Compound, Symmetry, Case, Theory, Remark, Result, lab value
LaZn2GaGe, "Imm2, No. 44", -, r²SCAN, -, interband ε2 (3 eV) 18; interband ε2 (5 eV) 7.6, -
Nb5B6, "Cmmm, No. 65", temp. 600 K, r²SCAN, -, median free path (heat carriers) 76 nm; median speed (heat carriers) 4.0 km/s; median lifetime (heat carriers) 19 ps, -
CaAu4Zn2Sn, "R-3m, No. 166", -, r²SCAN, -, states at the Fermi level per eV per atom of its element (Ca 3d) 0.43; states at the Fermi level per eV per atom of its element (Au 5d) 0.076; states at the Fermi level per eV per atom of its element (Zn 3d) 0.009; states at the Fermi level per eV per atom of its element (Sn 5s) 0.075; states at the Fermi level per eV per atom of its element (Sn 5p) 0.90, -
Ta3MnFe8, "R3m, No. 160", (10-17) surface, r²SCAN, -, surface energy 2.8 J/m², -
Y6FeTe2, P-62m, -, r2SCAN+rVV10, -, mean Bader charge (Y) 1.10 e; mean Bader charge (Fe) -2.94 e; mean Bader charge (Te) -1.82 e, -
K3PrDy2O6, "C2/m, No. 12", -, r²SCAN, -, electron density of states mass 1.4 m_e; effective density of conduction states at 300 K 4e+19 per cm³; distance to the next conduction band 0.70 eV; hole mass 3.1 m_e; hole density of states mass 5.6 m_e; effective density of valence states at 300 K 3.3e+20 per cm³, -
Pd2SiS6, "C2/m, No. 12", -, rev-vdW-DF2, -, formation energy -0.5 eV per atom, -
Ca2ZrTiAs4, "P2/m, No. 10", -, r²SCAN, -, interband ε2 (3 eV) 12; interband ε2 (5 eV) 9.2, -
Co3Rh, "Pm-3m, No. 221", -, r²SCAN, -, lowest optical phonon at the zone centre (negative if imaginary) 162.8 cm⁻¹, -
AlSiCN, "Pmn2_1, No. 31", temperature: 300, r²SCAN, -, lattice thermal conductivity along c at 300 K by the Boltzmann equation in r2SCAN 235.32 W/(m K), -
Ga2SeS, "P3m1, No. 156", [1-100] axis strained uniaxially by +1%, HSE06+D3(BJ), without LO-TO splitting, highest zone-center phonon frequency 351 cm⁻¹, "unstrained GaSe0.5S0.5 (alloy, layered hexagonal, P63/mmc): highest zone-centre phonon 340 cm⁻¹ (Raman spectroscopy)"
SrPdGa, "Pnma, No. 62", -, r²SCAN, -, interband ε2 (3 eV) 7.1; interband ε2 (5 eV) 3.9, -
Ba6In2O, "Fm-3m, No. 225", -, r²SCAN, -, log moment slope with log volume 0.86; hydrostatic bulk modulus 21.3 GPa, -
Rh4ZnSi2, "C2/m, No. 12", -, r2SCAN with the coupling to phonons, -, Sommerfeld coefficient γ in r2SCAN 7.40 mJ/(mol K²), -
α-samarium(III) sulfide, "Pnma, No. 62", -, Boltzmann equation in r2SCAN, -, "share of the lattice thermal conductivity that is tunnelling between modes at 300 K by the Boltzmann equation in r2SCAN 7.70 %; ratio of the best direction's lattice thermal conductivity to the worst's at 300 K by the Boltzmann equation in r2SCAN 2.17; lattice thermal conductivity in its worst direction at 300 K by the Boltzmann equation in r2SCAN 1.86 W/(m K); mean width of the phonons, as a share of their frequency, at 300 K by the Boltzmann equation in r2SCAN 2.03 %; mean lattice thermal conductivity in r2SCAN at 300 K 2.74 W/(m K)", -
Pb2Sb2O4BrCl, "Amm2, No. 38", [001] axis strained uniaxially by +0.8%, GGA-PBEsol, -, "energy relative to the unstrained cell 0.163 meV/atom; uniaxial stress, positive in tension 0.343 GPa", -